Simulation summary

With PBEsol with the coupling to phonons, we obtain for fluorite-type PtSn2 a Sommerfeld coefficient γ of 3.16 mJ/(mol K²).
With WC, we obtain for ordered Hf0.5Zr0.5N (space group P-6m2, #187) a calculated band gap of 0.0 eV.
With r²SCAN+rVV10, we obtain for Ba2PI (space group P-3m1, #164) a change of the mean refractive index with pressure of 33.04 10⁻³ per GPa, a largest stress-optic coefficient of 38.5 per TPa, a largest acousto-optic figure of merit for longitudinal sound of 44.87 10⁻¹⁵ s³/kg and a largest Brillouin figure n⁷p²/ρv of 1140.7 10⁻⁹ m² s/kg.
Calculations on Pb2PtI6 (space group P2_1/c, #14) with r²SCAN+rVV10 yield a volume of 40 Å³/atom.
With r²SCAN, we obtain for LuSbO4 (space group I4_1/a, #88) a calculated least direct gap of 3.05 eV.
Calculations on RuPtBe2 (space group Fm-3m) (wavelength: 633, thickness: 10) with PBEsol yield a least plasma energy over polarisations of 7.79 eV, a reflectance at 633 nm of 63 %, a plasmonic quality −ε1/ε2 at 633 nm of 0.78, a lightness L* of 77, a redness a* of 9 and a yellowness b* of 12.
Calculations on Na2O (space group Fm-3m) (at 2.5 GPa) with PBEsol yield a lattice constant a of 5.445 Å, a density of 2.551 g/cm³, a mean distance to the nearest neighbour of 2.358 Å, a shortest distance from Na to its first shell of neighbours of 2.358 Å, a longest distance from Na to its first shell of neighbours of 2.358 Å and a change in volume of -4.511 %. Measurements on Na2O (Fm-3m) at ambient pressure find a density of 2.36 g/cm³. Measurements on Na2O (fcc, Fm-3m) at ambient pressure find a = 5.56 Å (298 K).
With HSE06, we obtain for As2TeSe2 (space group C2) a calculated band gap of 0.9 eV. In experiments on As2TeSe2 (amorphous), the optical gap is 1.0 eV (298 K, photon energy where absorption coefficient is about 8 cm-1, optical transmission).
With PBEsol, we obtain for ordered In0.5Al1.5O3 (space group Cm, #8) a density of 4.575 g/cm³, a mean distance to the nearest neighbour of 1.823 Å, a lattice constant a of 12.24 Å, a lattice constant b of 3.047 Å, a lattice constant c of 5.825 Å and a β of the conventional cell of 103.0 °.
Calculations on PtGeSe (space group Pca2_1, #29) with HSE06 yield a volume of 18 Å³/atom. As measured, PtGeSe (Pca21) has a volume of 18.24 Å³/atom (diffraction).
Calculations on BaTh2C6 (space group C2/m, #12) with r²SCAN yield a width of the clear window above the lowest plasmon of 0.00 eV, a width of the hyperbolic range of photon energy of 0.16 eV, a chroma C* of 40, a lightness L* of 80, a redness a* of -2 and a yellowness b* of 40.
Calculations on Ta2VWC2 (space group P3m1) with PBEsol yield a bulk modulus of 273 GPa.